Calculated properties

Crystal, Space group, System, Functional, Remark, Result, observed
MgZrSb, P4/nmm, "(100)-oriented surface, film thickness 10.8 Å", r2SCAN meta-GGA, -, nearest-neighbor distance averaged over all atoms 2.933 Å; slab thickness between the outermost nuclei 9.000 Å; minimum interatomic distance 2.877 Å, -
W3Te, P4/nmm, -, r2SCAN meta-GGA, -, bulk modulus B 68 GPa, -
Na4Cd2Si3O10, C2/c, 600 K, r2SCAN meta-GGA, -, κ_lat 1.5 W/m·K; isotopically pure κph 1.5 W/m·K; phonon thermal conductivity for a grain size of 100 nm 1.4 W/m·K; thermal diffusivity due to phonons 0.52 mm²/s; volumetric heat capacity at constant volume 2.83 MJ/(m³ K); heat-capacity-weighted anharmonic phonon linewidth as a percentage of frequency 6.8, -
Fe(SCN)2, C2/m, -, r2SCAN+rVV10, -, monolayer thickness excluding van der Waals radii 3.23 Å; d_interlayer (bulk) 5.89 Å; shortest interatomic distance between layers 3.56 Å, -
Ti3NbAl2N2, P3m1, -, r2SCAN meta-GGA, "metallic, and in good metals electrons carry most of the heat", "Wiedemann–Franz electronic thermal conductivity at 300 K 27 W/m·K; B/G ratio 1.44; P-wave velocity VP 8.25 km s⁻¹; transverse sound velocity 4.96 km s⁻¹; average speed of sound 5.48 km s⁻¹; Debye temperature θD 688 K; κph,min 1.8 W/m·K", -
Ir2B, P63/mmc, -, r2SCAN+SOC, -, formation energy from the elements -0.13 eV/atom, -
3C-SiC, -, boron–hydrogen complex (B_C–H_i), r2SCAN meta-GGA, -, (+/0) thermodynamic transition level above the valence band edge -0.12 eV, -
ScZrS3, P21/m, -, r2SCAN meta-GGA, -, Sc–S nearest-neighbor distance 2.53 Å; Zr–S nearest-neighbor distance 2.53 Å, -
CsMgRhF6, Imma, -, r2SCAN shifted to the HSE06 gap, -, "E_onset (direct absorption, α = 1/μm) 3.86 eV; calculated E_onset − Eg 0.20 eV; E_onset (direct absorption, α = 10/μm) 4.24 eV; absorption coefficient at 589 nm from direct transitions 0.00 per μm; photovoltaic efficiency limit of a 0.5 μm film from direct optical transitions 0.2 %", -
"largely disordered Zn/a-Al2O3 stack, with 4.5 O/nm² at the interface", -, -, r2SCAN with HSE06 band edges, a learned potential made the glass; doubtful, φBp 3.836 eV, -
TaPd2 in contact with GaSb(110), -, -, r2SCAN with HSE06 band edges, this method failed its lab check, φBn 0.35 eV; φBp 0.19 eV, -
LaRu2GeN, Cmcm, -, r2SCAN meta-GGA, -, shear modulus G 70.2 GPa; E 185 GPa; Poisson coefficient 0.32; volumetric mass density 8.72 g cm⁻³; K 170 GPa; universal anisotropic index 0.23, -
Ba2La4Ti5O18, R3m, -, r2SCAN shifted to the HSE06 gap, -, long-wavelength limit of the optical refractive index n∞ 2.27; ε_inf 5.15; refractive index at 589 nm 2.34; Δn(λ → ∞) 0.052; refractive-index anisotropy at 589 nm 0.058; V-number 23, -
Ca2HoTaO6, P21/c, at 300 K, r2SCAN meta-GGA, -, frequency ω at which the normalized cumulative κL reaches 50% 56 cm-1; frequency ω at which the normalized cumulative κL reaches 90% 234 cm-1, -
NaTbP2S6, P-1, 300 K, r2SCAN meta-GGA, -, κ_lat 0.83 W/m·K; isotopically pure κph 0.84 W/m·K; phonon thermal conductivity for a grain size of 100 nm 0.70 W/m·K; thermal diffusivity due to phonons 0.53 mm²/s; volumetric heat capacity at constant volume 1.57 MJ/(m³ K); heat-capacity-weighted anharmonic phonon linewidth as a percentage of frequency 4.6, -
La2PdCu3, Pmm2, -, r2SCAN meta-GGA, -, real part of the dielectric constant at a wavelength of 633 nm -4.1; imaginary dielectric function ε2(633 nm) 8.6, -
wurtz-stannite Cu2CdSiS4, -, "yttrium substitutional on cadmium (YCd), substitution level 1/4", r2SCAN meta-GGA, -, length of lattice vector a 7.776 Å; b-axis lattice constant 6.426 Å; c 6.183 Å; ⟨d⟩ from the doped site to its 4 NNs 2.681 Å; relative change in volume per atom 1.044 %, -
PbPuCl6, R-3, -, r2SCAN+U, -, Pu–Cl nearest-neighbor distance 2.61 Å; Pb–Cl nearest-neighbor distance 2.90 Å, -
Cs2NpF6, P-3m1, -, r2SCAN meta-GGA, -, formation energy from the elements -3.62 eV/atom, -
AgMg2InSe4, I-42m, lithium substitutional on magnesium (LiMg), r2SCAN+rVV10 with HSE06 band edges, further charges may be stable, acceptor ionization energy (0/-) 0.49 eV; (0/-) thermodynamic transition level below the conduction band edge 1.72 eV, -
Ce2N2Se, P-3m1, "-3% biaxial strain in the (0001) plane, other dimensions held", HSE06 hybrid DFT, -, lowest q = 0 optical phonon frequency ν_opt (minus sign if imaginary) 126.8 cm-1, -
Sc2Pd4GaAl, P-3m1, -, r2SCAN meta-GGA, -, formation energy from the elements -0.89 eV/atom, -
SbRh3, Pm-3m, "+2.4% equibiaxial strain in (001), other strain components zero", PBEsol+SOC, -, lowest q = 0 optical phonon frequency ν_opt (minus sign if imaginary) 99.35 cm-1, -
NbPd9Ga2, P4/mmm, -, r2SCAN meta-GGA, -, average imaginary part of the interband relative permittivity (800–2500 nm) 40, -
Ba3Cu4Si2, C2/m, -, r2SCAN meta-GGA, -, "Drude plasma frequency 3.21 eV; r.m.s. Fermi speed 4.79 ×10⁵ m/s; bulk resistivity × electron mean free path 24.6 ×10⁻¹⁶ Ω m²; ħω_p,min 1.62 eV; ħω_p (max) 4.93 eV; ρ0λ along the best axis 11.2 ×10⁻¹⁶ Ω m²", -
CeCdCl6, C2/m, -, r2SCAN+rVV10, -, Nv at 300 K 2.7e+20 cm⁻³; energy spacing of the two uppermost valence bands 0.00 eV, -
K4Na2Si6O15, C2/c, -, r2SCAN shifted to the HSE06 gap, -, "refractive index (589 nm, nearly ⊥ bc plane) 1.51; refractive index at 589 nm for light polarized along b 1.52; principal index of refraction at λ = 589 nm with vibration direction 7° from c 1.53", -
TiNi2Ga, P4/mmm, "+1.6% equibiaxial strain in (001), other strain components zero", optB86b-vdW, -, electronic density of states near the Fermi level (within about 0.2 eV) 0.836 states/eV per atom; average band velocity magnitude at EF 2.474 10⁵ m/s, -
"a-Al2O3–ZrO2 (62.6 mol% Al2O3, 37.4 mol% ZrO2)", -, -, r2SCAN+rVV10, a learned potential made the glass, specific mass 3.87 g cm⁻³, -
Ba2Pt4ZnSn3, P-4m2, -, r2SCAN meta-GGA, -, 5p orbital population per Ba atom (occupied states) 6.0; centroid of the occupied Ba 5p PDOS (EF = 0) -13.41 eV; 5d orbital population per Pt atom (occupied states) 9.2; centroid of the occupied Pt 5d PDOS (EF = 0) -3.15 eV; 3d orbital population per Zn atom (occupied states) 10; centroid of the occupied Zn 3d PDOS (EF = 0) -7.20 eV, -
InS, Pnnm, -, r2SCAN meta-GGA, -, volume per atom 24.9 Å³/atom, volume = 23.29 Å³/atom (diffraction)
Cs3Fe2F9, P63/mmc, -, r2SCAN+U, -, √⟨u_c²⟩ of Cs at 298 K 0.157 Å; root-mean-square displacement of cesium perpendicular to the c axis at 298 K 0.138 Å; √⟨u_c²⟩ of Fe at 298 K 0.120 Å; root-mean-square displacement of iron perpendicular to the c axis at 298 K 0.118 Å; √⟨u_c²⟩ of F at 298 K 0.145 Å; root-mean-square displacement of fluorine perpendicular to the c axis at 298 K 0.149 Å, -